Computed values

1. Cs3KAg2As2 (Pm): HSE06 bulk modulus B0 17 GPa
2. monoclinic ordered ScGe0.5Si0.5 (P21/m, no. 11): r²SCAN bulk modulus B0 102 GPa
3. monoclinic Ca3Ga2Al4 (C2/m, no. 12): r²SCAN bulk modulus B0 50 GPa
4. calcium metagermanate perovskite (Pnma, no. 62): r²SCAN bulk modulus B0 198 GPa [measured: bulk modulus 194 GPa (orthorhombic perovskite, single crystal, high-pressure single-crystal X-ray diffraction)]
5. cubic lead difluoride (Fm-3m, no. 225): revPBE bulk modulus B0 59 GPa [measured: bulk modulus 63 GPa (cubic, 296 K, adiabatic)]
6. rhombohedral ordered PtGa0.75Al0.25 (R3, no. 146): r²SCAN bulk modulus B0 197 GPa
7. YRh2GaGe (P4/nmm), on the lattice of YRh2GaSi: r²SCAN bulk modulus B0 173 GPa
8. tetragonal YHfRh2 (P4/mmm, no. 123): r²SCAN bulk modulus B0 150 GPa
9. orthorhombic Tb6Ni2Ga (Immm, no. 71): r²SCAN bulk modulus B0 60 GPa
10. monoclinic LaAg5S4 (C2/m, no. 12): r²SCAN bulk modulus B0 58 GPa
11. tetragonal HfWCu (P4/nmm, no. 129): HSE06 bulk modulus B0 178 GPa
12. Ba2HoCu3O7 (Pmmm): r²SCAN bulk modulus B0 128 GPa [measured: bulk modulus 167 GPa (powder, oxygen-deficient O7-δ, high-pressure X-ray diffraction)]
13. orthorhombic LiRhSnO4 (Imma, no. 74): r²SCAN bulk modulus B0 117 GPa
14. trigonal Ti3WAl2C2 (P3m1, no. 156): GGA-PBEsol bulk modulus B0 167 GPa
15. orthorhombic Bi3GaS6 (Cmc21, no. 36): r²SCAN+rVV10 bulk modulus B0 61 GPa
16. rhombohedral MnTi3Se6 (R-3, no. 148): r²SCAN bulk modulus B0 51 GPa
17. ErNiO3 (P21/c): r²SCAN+U bulk modulus B0 200 GPa
18. tetragonal TiCoNiAl (P4222, no. 93): MACE-MPA-0 (machine-learned potential) bulk modulus B0 164 GPa
19. rhombohedral CaTi(BO3)2 (R-3, no. 148): r²SCAN bulk modulus B0 132 GPa
20. orthorhombic La3Te4Br (Pnma, no. 62): r²SCAN+rVV10 bulk modulus B0 56 GPa
21. hexagonal SrMgAl4 (P6/mmm, no. 191): GGA-PBEsol bulk modulus B0 46 GPa
22. La6PdSn2 (P-62m): r²SCAN bulk modulus B0 46 GPa
23. tetragonal CdHg2Zn2Te5 (I-4m2, no. 119): Stillinger-Weber (force field) bulk modulus B0 46 GPa
24. cubic Y3AlH (Pm-3m, no. 221): r²SCAN bulk modulus B0 57 GPa